formula  symmetry  system  functional  result  experimental value
InTe2  C2/m  -  r2SCAN+rVV10  interband onset 0.45 eV; sunlight absorbed by an opaque piece 57 %; daylight through a 10 nm film 27 %; width of hyperbolic range 0.00 eV; mean interband ε2 from 800 to 2500 nm 9.1  -
Li$_{3}$GdSb$_{2}$  P$\bar{3}$m1  evaluated at temperature T = 300 K  DFT (r2SCAN)  frequency below which heat is carried in 100 nm grains (50%) 56 cm-1; frequency below which heat is carried in 100 nm grains (90%) 98 cm-1  -
ScTi$_{2}$Ga$_{4}$  I4/mmm  -  DFT (r2SCAN)  formation energy -0.6 eV per atom  -
Au$_{3}$Cu  Pm$\bar{3}$m  -  SCAN  volume 16 Å³ per atom  volume = 15.58 Å³/atom (diffraction)
δ-ZnCl$_{2}$(100)/zircon-type GdVO$_{4}$(100)  -  -  r2SCAN+rVV10  work of separation 0.923 J/m²; shortest distance across 1.91 Å; interface dipole 0.625 eV  -
FeIrO4  P2/c  temperature: 300  Boltzmann equation in r2SCAN+U  mean width of the phonons, as a share of their frequency, at 300 K by the Boltzmann equation in r2SCAN+U 1.35 %; share of the lattice thermal conductivity that is tunnelling between modes at 300 K by the Boltzmann equation in r2SCAN+U 1.89 %  -
S  Pnnm  at 4.5 GPa  HSEsol  calculated band gap 2.4 eV  S (Fddd) at ambient pressure: band gap = 2.65 eV (298 K)
orthorhombic cesium lead bromide  -  -  r2SCAN+rVV10  calculated smallest direct gap 3.352 eV  -
TiPtGa$_{2}$  Cmcm  -  DFT (r2SCAN)  mean Bader basin volume (Ti) 11.4 Å³; mean Bader basin volume (Pt) 22.8 Å³; mean Bader basin volume (Ga) 14.6 Å³  -
CsAgPtF$_{6}$  P312  -  r2SCAN shifted to the HSE06 gap  refractive index at long wavelengths 1.54; electronic permittivity 2.36; refractive index at 589 nm 1.56; birefringence at long wavelengths 0.037; birefringence at 589 nm 0.044; Abbe number 38  -
Ta$_{5}$Nb$_{5}$W$_{2}$  C2/m  -  DFT (r2SCAN)  colour CIELAB (L*) 77; colour CIELAB (a*) 1; colour CIELAB (b*) 0.00; colour CIELAB (C*) 1  -
magnesium metaphosphate  C2/c  Cl at the O position (Cl$_{\mathrm{O}}$), Wyckoff site 8f, x = 0.03, y = 0.38, z = 0.4, optimal growth conditions for forming this defect  r2SCAN with HSE06 band edges  formation energy with Fermi level at valence band top (charge +1) -1.93 eV; formation energy with Fermi level at valence band top (charge 0) 3.27 eV; formation energy with Fermi level at valence band top (charge -1) 8.20 eV  -